DFT results

monoclinic Sc15InHfSi15O56 (C2, No. 5) by r2SCAN => calculated band gap 3.96 eV
orthorhombic MgPdPt2O6 (Cmmm, No. 65), O_i, in equilibrium with the phases into which the crystal would decompose by r²SCAN with HSE06 band edges => formation energy with Fermi level in mid gap 2.91 eV
amorphous As3Se7 by r²SCAN with HSE06's shift (remark: a learned potential made the glass; this method failed a lab check: Tauc gap, between like materials) => calculated Tauc gap 1.497 eV
monoclinic Pb3MoO6 (C2/c, No. 15) by DD-RSH-CAM with spin-orbit coupling => calculated band gap 3.60 eV
tetragonal NiAuAg4 (P4/mmm, No. 123) by r2SCAN => volume 19.0 Å³/atom
monoclinic Cu2Al2Te3Se (C2, No. 5), Al_Cu, in the growth that favours it most by r²SCAN+rVV10 with HSE06 band edges (remark: further charges may be stable) => formation energy with Fermi level at valence band top (charge +2) 0.23 eV, formation energy with Fermi level at valence band top (charge +1) 1.61 eV, formation energy with Fermi level at valence band top (charge 0) 2.75 eV
Ni5CuGa3 (P63/mcm) by r2SCAN => states at the Fermi level per eV per atom of its element (Ni 3d) 0.58, states at the Fermi level per eV per atom of its element (Cu 3d) 0.11, states at the Fermi level per eV per atom of its element (Ga 4s) 0.038, states at the Fermi level per eV per atom of its element (Ga 4p) 0.29
Sc8CuIn3 (P63mc) by r2SCAN => mean Bader charge (Sc) 1.27 e, mean Bader charge (Cu) -2.76 e, mean Bader charge (In) -2.47 e
GaAl4P4As (I-4), Sb substituting for P, 1 in 16 by BLYP (remark: doubtful: it includes the strain energy of another functional's geometry) => substitution energy 1.31 eV
Ir4P4Te3S (R3) by HSE06 => calculated band gap 1.66 eV
orthorhombic Pr2ThS5 (Pnma, No. 62), at 300 K by r2SCAN => median free path (heat carriers) 44 nm, median speed (heat carriers) 2.3 km/s, median lifetime (heat carriers) 15 ps
tetragonal MoPd2Ag (P4/mmm, No. 123) by r2SCAN => elastic constant (C11) 317 GPa, elastic constant (C12) 68.4 GPa, elastic constant (C13) 149 GPa, elastic constant (C33) 218 GPa, elastic constant (C44) 81.2 GPa, elastic constant (C66) 41.1 GPa
monoclinic PtTeSe4 (C2/m, No. 12), As_Se, site 4i at 0.38 0 0.09 by r²SCAN+rVV10 with HSE06 band edges => transition level above valence band (0/-1) 0.01 eV, transition level below conduction band (0/-1) 0.42 eV
monoclinic HfGeO4 (C2, No. 5) by HSE06 => calculated band gap 4.88 eV
TaRu(101)/Sr2TiO4(001) Schottky contact by r²SCAN+rVV10 with HSE06 band edges (remark: this method failed a lab check: a barrier's change between two metals on one substrate) => electron barrier -0.10 eV, hole barrier 3.63 eV
AuSn(10-11)/TiN(100) interface by r²SCAN+rVV10 => work of separation 1.14 J/m², shortest distance across 2.35 Å
orthorhombic K2NaAlAs2 (Ibam, No. 72), neutral Va_Al by r2SCAN => change of the net moment by a vacancy 3 μB
cubic La4Pd12Ag (Im-3m, No. 229) by r2SCAN => mean Bader charge (La) 1.56 e, mean Bader charge (Pd) -0.50 e, mean Bader charge (Ag) -0.22 e
AsTeS2 (P1), holes by HSE06 with spin–orbit coupling => Seebeck coefficient at 300 K (doping 1e+18 per cm³) 587 μV/K, Seebeck coefficient at 300 K (doping 1e+19 per cm³) 391 μV/K, Seebeck coefficient at 300 K (doping 1e+20 per cm³) 206 μV/K, Seebeck coefficient at 300 K (doping 1e+21 per cm³) 51 μV/K
orthorhombic Zr3TiRu4 (Pmmm, No. 47) by r2SCAN => states at the Fermi level 0.25 per eV per atom
hexagonal Y3PtAl3Sn2 (P-62m, No. 189) by r2SCAN => colour CIELAB (L*) 77, colour CIELAB (a*) -1, colour CIELAB (b*) 2, colour CIELAB (C*) 3
V5RhPd4 (P4/mmm) by r2SCAN => calculated band gap 0.00 eV
monoclinic C6H18O6OsP3S6 (C2/c, No. 15) by r²SCAN+rVV10 => other spins edge below the valence band top 0.25 eV, other spins edge above the conduction band bottom 1.80 eV
monoclinic La2Cu3Ga2 (C2/m, No. 12) by r2SCAN => plasma frequency 3.27 eV, rms Fermi velocity 3.35 ×10⁵ m/s, resistivity times mean free path 17.3 ×10⁻¹⁶ Ω m², lowest plasma frequency 2.42 eV, highest plasma frequency 3.95 eV, resistivity times mean free path along best axis 13.3 ×10⁻¹⁶ Ω m²
CaCuTeO5 (C2/c) by r2SCAN => hole mass (at 5° from [101]) 3.9 m_e
hexagonal TbCd2 (P6/mmm, No. 191) by r2SCAN => site moments without 4f moments (Tb) 0.10 μB
cubic Y12Fe6Ge (Im-3, No. 204) by r2SCAN => bulk modulus 55 GPa
Y7In3N2 (Cmmm), (010) surface, ending in Y over In by r2SCAN => work function 3.20 eV
Y2CoB10 (Pbam) by r2SCAN (remark: metallic, and in good metals electrons carry most of the heat) => bulk over shear modulus 1.51, longitudinal sound speed 8.98 km/s, transverse sound speed 5.33 km/s, mean sound speed 5.90 km/s, Debye temperature 822 K, minimum lattice thermal conductivity 2.4 W/(m K)
orthorhombic Ti (Ibam, No. 72) by r2SCAN => volume 17.3 Å³/atom; vs lab value: Ti (P63/mmc): volume 17.64 Å³/atom (diffraction)
tetragonal K2CsNbO4 (I-4, No. 82) by PBEsol => elastic constant C33 50.81 GPa, elastic constant C44 9.32 GPa, Poisson's ratio (Hill average) 0.370, longitudinal speed of sound in a polycrystal 3.620 km/s, transverse speed of sound in a polycrystal 1.642 km/s, elastic Debye temperature 193.8 K
orthorhombic Zr3Ta (Cmcm, No. 63) by r2SCAN => interband ε2 (0.5 eV) 110, interband ε2 (0.75 eV) 71, interband ε2 (1 eV) 52, interband ε2 (1.25 eV) 37, interband ε2 (1.5 eV) 29, interband ε2 (2 eV) 17